According to r2SCAN, Sr2LaFe3O9 (P-3m1) (+1% biaxial strain in the (0001) plane) has a magnetic moment per atom of 0.82 μ_B/atom.
At the r2SCAN with HSE06 band edges level, Sb on the Sm site in double perovskite O6SbSmSr2 (remark: further charges may be stable) shows a PL FWHM (300 K, electron capture, initial charge +1) of 0.63 eV.
At the r2SCAN level, Er6MnBi2 (P-62m) shows a theoretical density of 9.82 g/cm³ and a N(EF) of 0.38 per eV per atom.
At the HSE06 level, an O vacancy in fluoborite (BF3Mg3O3) (remark: further charges may be stable) shows a (+/2+) double donor level above the valence band of 3.46 eV, a (+/2+) double donor level below the conduction band of 4.13 eV, a (0/+) donor level above the valence band of 3.87 eV, a donor ionization energy (0/+) of 3.72 eV, an acceptor ionization energy (−/0) of 6.93 eV and a (−/0) acceptor level below the conduction band of 0.66 eV.
According to LDA, Br6Rb3Y (No. 148) has an atomic volume of 37.1 Å³/atom.
At the SevenNet-l3i5 (machine-learned potential) level, a neutral Sb vacancy (site 4 of 5) in InSb5Te9 (No. 156) (45-atom supercell, referenced to the pure elements) (remark: doubtful: it includes the strain energy of another functional's geometry) shows a defect formation enthalpy ΔHf of 1.09 eV.
According to r2SCAN, LiLuSe2 (No. 166) has an EFG Vzz (Li) of 0.014 ×10²¹ V/m², an asymmetry parameter of the electric field gradient at Li of 0.00, a magnitude of the Li quadrupole coupling constant of 0.013 MHz, a max. NQR freq. (Li) of 0.007 MHz, an EFG Vzz (Lu) of 0.31 ×10²¹ V/m² and an asymmetry parameter of the electric field gradient at Lu of 0.00.
According to Boltzmann equation in PET-MAD, on a structure that the potential relaxed and DFT didn't, Li2BaS2 (I4/mmm) (temperature: 300) has a mean lattice thermal conductivity κL at 300 K (BTE, machine learning potential) of 4.37 W m⁻¹ K⁻¹, a lattice thermal conductivity along the most conductive direction at 300 K from the Boltzmann transport equation with a machine-learned potential of 4.87 W m⁻¹ K⁻¹, a Boltzmann-transport lattice thermal conductivity κl along the poorest-conducting direction at 300 K from a machine-learned force field of 3.37 W m⁻¹ K⁻¹, a max/min LTC anisotropy at 300 K (MLIP-BTE) of 1.44, a direction-averaged LTC in the isotopically pure limit at 300 K (MLP-based phonon BTE) of 4.53 W m⁻¹ K⁻¹ and an average phonon linewidth-to-frequency ratio at 300 K from the Boltzmann transport equation with a machine-learned interatomic potential of 2.43 %.
At the r2SCAN level, Pt5RhSc2 (No. 55) shows an ε1 at 633 nm of 12 and an imaginary part of the dielectric constant at a wavelength of 633 nm of 22.
At the DD-r2SCANH with spin-orbit coupling level, LiGa4As3Te2 (I-4m2) shows a calculated band gap of 1.42 eV.
According to r2SCAN, CuBe2GaSe4 (I-42m) has a √⟨u²⟩ per Cartesian component for Cu at 298 K of 0.110 Å, a √⟨u²⟩ per Cartesian component for Be at 298 K of 0.100 Å, a √⟨u²⟩ per Cartesian component for Ga at 298 K of 0.088 Å and a √⟨u²⟩ per Cartesian component for Se at 298 K of 0.083 Å.
At the r2SCAN level, the (110) surface of CuB4O7 (Cmcm) (ending in BO over 3 O, from the bulk band edges) shows a VBM depth below vacuum of 7.34 eV.
According to r2SCAN, Cu2O6RhTi (No. 34) has a theoretical density of 6.27 g/cm³, an energy relative to competing phases of 92 meV per atom and an E_coh of 5.00 eV/atom.
According to r2SCAN, a substitutional Sn impurity at the Mg site in La4MgZn (No. 123) (1/4 substitution) has a near-Fermi-level density of states (DOS, window half-width ≈ 0.4 eV) of 1.198 states/eV per atom.
According to r2SCAN, Cu4GaLa2Sn3 (No. 115) has an optical reflectivity R at 450 nm of 47 %, an optical reflectivity R at 550 nm of 50 %, an optical reflectivity R at 633 nm of 51 % and an optical reflectivity R at 650 nm of 51 %.
According to r2SCAN, Ca8Mg2Zn (No. 12) has a PDOS(EF) of calcium 3d orbitals per eV per atom of Ca of 0.97 and a PDOS(EF) of zinc 3d orbitals per eV per atom of Zn of 0.006.
According to r2SCAN, HfNi4Sc (No. 216) has an ε″ (interband, 0.5 eV) of 88, an ε″ (interband, 0.75 eV) of 57, an ε″ (interband, 1 eV) of 36, an ε″ (interband, 1.25 eV) of 45, an ε″ (interband, 1.5 eV) of 59 and an ε″ (interband, 2 eV) of 21.
According to r2SCAN+rVV10, As2CaCdK2 (No. 115) has an electron effective mass of 0.16 m0.
According to HSE06, F4Mn3O2 (No. 31) has a calculated lowest direct bandgap of 1.27 eV.
According to r2SCAN+rVV10, Nb6PbTe (No. 129) has a calculated band gap of 0.00 eV.
According to HSE06, Ba3Ta2O8 (I41/a) has a calculated lowest direct bandgap of 5.53 eV.
According to MVS, TiO2 (Pna21) (+1% uniaxial strain along [010]) has a calculated lowest direct band-gap energy E_dir of 3.978 eV. As measured, unstrained TiO2 (anatase, I41/amd) has a smallest direct gap of 3.98 eV (experiment quoted from earlier work).
At the r2SCAN level, MgBeGe2Sb4 (I-4) shows a theoretical density of 4.872 g/cm³, a mean nearest-neighbor separation of 2.567 Å, a length of lattice vector a of 6.102 Å, a c lattice constant of 12.19 Å and a mean Sb-site bond distance (CN = 4) of 2.644 Å.
According to r2SCAN, N2OTaY (No. 99) (5 GPa) has a calculated lowest direct band-gap energy E_dir of 1.622 eV. When N2OTaY (alloy, Pnma) at ambient pressure is measured, the band gap is 2.1 eV (diffuse reflectance).
According to r2SCAN with HSE06 band edges, N on S's site in Cd4BeS5 (I-4) (site 8g at 0.08 0.82 0.79, in the growth that favours it most) (remark: further charges may be stable) has a formation energy (charge +2, Fermi level at VBM) of 2.44 eV, a formation energy (charge +1, Fermi level at VBM) of 2.87 eV, a formation energy (charge 0, Fermi level at VBM) of 3.56 eV and a formation energy (charge -1, Fermi level at VBM) of 4.23 eV.
According to r2SCAN+rVV10, Cl6CsPbY (No. 149) has an E above hull of 58 meV per atom, an E_coh of 3.99 eV/atom, a theoretical density of 3.23 g/cm³ and an energy of formation including the spin-orbit interaction of -2.165 eV/atom.
According to r2SCAN+rVV10 with HSE06 band edges, xenon(111)/hexagonal silicon nitride (10-10) has a hole barrier from Xe into Si3N4 of -0.816 eV and an electron barrier from Si3N4 into Xe of 0.363 eV.
At the SevenNet-0 (machine-learned potential) level, Ge2NiPd (No. 11) (3 GPa) shows an atomic volume of 14.7 Å³/atom.
At the LDA level, CuCOBr (Pmn21) shows a calculated lowest direct band-gap energy E_dir of 2.477 eV.
At the r2SCAN+U+rVV10 level, F5Mo (No. 57) shows a separation of the two highest valence bands in the VBM spin channel of 0.00 eV.
At the r2SCAN level, Ba2In2Ge (C2/m) shows an ε″ (interband, 3 eV) of 11 and an ε″ (interband, 5 eV) of 5.3.
According to r2SCAN, BaGeO2S (No. 63) has an electron effective mass of 0.48 m0.